Compound, Symmetry, System, Theory, Volume [Å³/atom], observed
monoclinic Mo₂VSe₅Te, "Cm, monoclinic", -, rev-vdW-DF2, 21.0, -
monoclinic Ba₂MgAg₂, "C2/m, monoclinic", -, r2SCAN, 33.5, -
rhombohedral BaGa₂In₂O₇, "R32, rhombohedral", -, PBEsol, 19.8, -
tetragonal Ba₂ScAsS₂O₄, "I4/mmm, tetragonal", -, PBEsol, 16.2, -
orthorhombic GdTeI, "Pmmn, orthorhombic", -, r2SCAN, 41.2, -
tetragonal Ti₄CuAl₅, "P4/mmm, tetragonal", -, MACE-MPA-0 (machine-learned potential), 15.5, -
TaNb5N6, Amm2, -, PET-OMat-S (machine-learned potential), 11.1, -
La2CoSb3, P4/nmm, -, r2SCAN+rVV10, 28.2, -
rhombohedral KHF₂, "R3̄m, rhombohedral", -, LDA, 15.4, KHF2 (I4/mcm): volume 13.68 Å³/atom (diffraction)
tetragonal CrSi, "I4₁md, tetragonal", -, r2SCAN, 12.7, CrSi (P213): volume 12.33 Å³/atom (diffraction)
Ni3Te4, C2/m, at 4.5 GPa, PBEsol, 18.8, -
orthorhombic Ti₃Fe₃Ir₃Ga₂Ge, "Imm2, orthorhombic", -, r2SCAN, 13.4, -
tetragonal MgMnSi₄O₁₀, "P4/ncc, tetragonal", -, r2SCAN+U, 12.2, -
trigonal ordered ZnS₀.₂₅Se₀.₇₅, "P3m1, trigonal", -, HSE06, 22.4, -
fluorite-type SrF₂, -, -, LDA, 15.1, volume 15.54 Å³/atom (diffraction)
rhombohedral Ag₁₃Au₃Te₆S₂, "R32, rhombohedral", NSP calculation, r2SCAN+rVV10, 22.2, -
orthorhombic La₂Pt₃Cd₃, "Amm2, orthorhombic", -, MACE-MPA-0 (machine-learned potential), 23.6, -
tetragonal ZrNi₂Si₂, "I4/mmm, tetragonal", -, MACE-MPA-0 (machine-learned potential), 13.7, volume 13.61 Å³/atom (diffraction)
tetragonal RhPd₆Ag, "P4/mmm, tetragonal", -, r2SCAN, 15.1, -
orthorhombic TiVO₄, "Cmmm, orthorhombic", -, PBEsol, 10.0, -
cubic Fr₂AgAsCl₆, "Fm3̄m, cubic", +2.4% (001) biaxial strain, PBEsol+SOC, 28.4, -
triclinic C₁₄H₁₆AlNS₂, "P1̄, triclinic", -, r2SCAN+rVV10, 10.3, -
cubic ordered Al₀.₅Ga₀.₅Co, "Fm3̄m, cubic", -, SOGGA, 11.3, -
rhombohedral Ga₅Al₂PAs₆, "R3m, rhombohedral", -, LDA, 21.9, -